First-principles data

dolerophanite (Cu2O(SO4)) by BEEF-vdW (remark: in its own antiferromagnetic order) → magnetic moment per atom 0.00 Bohr magnetons per atom; vs expt.: CuS0.5O2.5 (alloy, C2/m): saturation moment per atom = 0.0575 μB (along b, 1.5 K, neutron diffraction)
CoAg6 in R-3m, rhombohedral by r2SCAN → magnetic moment per atom 0.27 Bohr magnetons per atom
YCoBr in P-3m1, trigonal by r2SCAN+rVV10 → magnetic moment per atom 0.36 Bohr magnetons per atom
Sc5Pd3 in P6_3/mcm, hexagonal by r2SCAN → magnetic moment per atom 0.00 Bohr magnetons per atom